First-principles data

crystal	symmetry	case	expt.	functional	remark	result
Bi<sub>3</sub>In<sub>5</sub>S<sub>12</sub>	C2/m	p-type transport	-	HSE06+SOC	-	Seebeck coefficient S at T = 900 K and doping concentration 1e+18 cm⁻³ 726 μV K⁻¹; Seebeck coefficient S at T = 900 K and doping concentration 1e+19 cm⁻³ 527 μV K⁻¹; Seebeck coefficient S at T = 900 K and doping concentration 1e+20 cm⁻³ 329 μV K⁻¹; Seebeck coefficient S at T = 900 K and doping concentration 1e+21 cm⁻³ 136 μV K⁻¹
Sr<sub>5</sub>YTe<sub>6</sub>	C2/m	-	-	r2SCAN+rVV10	-	bulk modulus 41 GPa
SrCaIrSi	R3m	-	-	r2SCAN+rVV10	-	total DOS at the Fermi energy calculated with SOC 0.84 per eV per atom
TiNb<sub>2</sub>Ge<sub>6</sub>	C222	-	-	r2SCAN meta-GGA	-	mean atomic volume 16.0 Å^3/atom
InGaZnO4	P2/m	Li on Zn's site next to a vacancy of Zn, an ordered alloy	-	PBE0	-	binding energy ((Li<sub>Zn</sub>-V<sub>Zn</sub>) (q = -2) formed from Li<sub>Zn</sub> (q = -1) + V<sub>Zn</sub> (q = -1), energy released on pairing) -0.06 eV; binding energy ((Li<sub>Zn</sub>-V<sub>Zn</sub>) (q = -3) formed from Li<sub>Zn</sub> (q = -1) + V<sub>Zn</sub> (q = -2), energy released on pairing) -0.76 eV
Al4TiO8	C2/m	at 600 K	-	r2SCAN meta-GGA	-	κ<sub>lat</sub> (a axis) 5.3 W m-1 K-1; κ<sub>L</sub> along b 14 W m-1 K-1; LTC along the c-axis 6.6 W m-1 K-1
Y3Si5 on Si(110), with segregated C	-	-	-	r2SCAN with HSE06 band edges	this method failed its lab check	Schottky barrier to the conduction band 0.38 eV; Schottky barrier to the valence band 0.74 eV
SbP<sub>3</sub>S<sub>2</sub>Se<sub>4</sub>	Cm	-	-	rVV10	doubtful: the cell and its end members may not have kept one structure	excess enthalpy over a mechanical mixture of C2/m P<sub>2</sub>SSe<sub>2</sub> and C2/m Sb<sub>2</sub>SSe<sub>2</sub> 11.94 meV per atom
kawazulite (Bi<sub>2</sub>Te<sub>2</sub>Se)	-	-	density = 8.08 g/cm³ (kawazulite, calculated from X-ray cell); Bi2Te2Se (alloy, R-3m): bulk modulus = 38.3 GPa (synchrotron powder diffraction)	r2SCAN+rVV10	-	shear modulus 18.4 GPa; modulus of elasticity 45.9 GPa; Poisson ratio 0.24; density ρ 7.56 g/cm3; bulk modulus under hydrostatic loading 27.3 GPa; universal anisotropy index A^U 1.7
RbLaW<sub>2</sub>O<sub>8</sub>	C2/m	-	-	r2SCAN meta-GGA	-	electronic contribution to the dielectric constant 3.86; ionic dielectric constant 9.59; index of refraction 1.96; linear birefringence 0.067; below-gap reflectance 0.106; electronic dipole polarizability 20.6 Å³ per formula unit
Ge<sub>2</sub>N<sub>2</sub>O	Cmc2<sub>1</sub>	uniaxial strain ∥ [010]: +2%	Ge2N2O (phase not stated): refractive index = 1.8 (film, GeO2 layer nitrided by long ammonia anneal)	DFT (PBEsol)	-	frequency of the lowest Γ-point optical mode (negative values denote imaginary frequencies) 136.9 cm^-1; mean electronic dielectric constant ε<sub>∞</sub> 4.159; directionally averaged long-wavelength refractive index 2.039
BaCaN4	C2	-	-	HSE06 hybrid DFT	-	computed energy gap 0.00 eV
stannite-type Cu2ZnGeS4	-	-	-	r2SCAN meta-GGA	-	bulk modulus 83 GPa
La<sub>3</sub>AgGeS<sub>7</sub>	P6<sub>3</sub>	electrons as charge carriers	-	r2SCAN+SOC	-	Seebeck coefficient S at T = 600 K and doping concentration 1e+18 cm⁻³ -651 μV K⁻¹; Seebeck coefficient S at T = 600 K and doping concentration 1e+19 cm⁻³ -453 μV K⁻¹; Seebeck coefficient S at T = 600 K and doping concentration 1e+20 cm⁻³ -257 μV K⁻¹; Seebeck coefficient S at T = 600 K and doping concentration 1e+21 cm⁻³ -83 μV K⁻¹
Ni<sub>2</sub>Be<sub>4</sub>Si	P6<sub>3</sub>mc	-	-	r2SCAN meta-GGA	-	number of interstitial electrons per formula unit 2.12
Y3Au4	R-3	-	-	r2SCAN meta-GGA	-	mean atomic volume 22.3 Å^3/atom